DFT results

CaIr2Si2 (I4/mmm, No. 139) / DFT (r2SCAN) / density 9.58 g/cm^3 / energy relative to competing phases -117 meV atom⁻¹ / cohesion energy 6.16 eV/atom / total DOS at the Fermi energy 0.25 per eV per atom
layer of Si5Ge3 grown on Ge3Sn that is strained by −1.2% / DFT (PBEsol) / abs(ε_barrier) 5.36 %
NaCuSnSe2 (P4/nmm, No. 129) / hybrid DFT (HSE06) / net spin moment 0.00 μ_B/atom
AgRh3 (Pm-3m, No. 221) / rSCAN (remark: doubtful: it includes the strain energy of another functional's geometry) / ΔH_mix from the Fm-3m end members Rh and Ag 280.3 meV atom⁻¹
CaCu2ThS4 (P-3m1, No. 164) / DFT (r2SCAN) / density 5.10 g/cm^3 / cohesion energy 4.89 eV/atom
hexagonal VB2 / PET-OMat-S (machine-learned potential) / frequency of the lowest Γ-point optical mode (negative values denote imaginary frequencies) 457.4 1/cm
Li2AgCuO2 (Fmmm, No. 69) / DFT (r2SCAN) / net spin moment 0.00 μ_B/atom
beta-GaS (P63/mmc), sheet, 3 layers / HSE06@PBE / computed Eg 2.54 eV; vs measured: GaS (2H hexagonal, P63/mmc): band gap = 2.7 eV (few layers, 5 layers, spectroscopic imaging ellipsometry)
CsCaCuC4 (I-4m2, No. 119) / DFT (r2SCAN) / average volume per atom 24.7 Å3/atom
Zn3NSb (Pm-3m) / PET-MAD-S 1.6 (machine-learned potential) / average volume per atom 15.3 Å3/atom
double perovskite Sr2ZnMoO6 (I4/m, No. 87) / DFT (r2SCAN) / average volume per atom 12.5 Å3/atom; vs measured: volume = 12.46 Å³/atom (diffraction)
MoCo2Ag (P4/mmm) / DFT (PBEsol) / density of states within about 0.2 eV of the Fermi energy 1.285 states/eV per atom / average electron speed at the Fermi level 2.294 10⁵ m/s / VRH shear modulus G 80.90 GPa / Young's modulus (Voigt–Reuss–Hill average) 218.0 GPa / elastic tensor component C11 328.4 GPa / elastic tensor component C12 167.1 GPa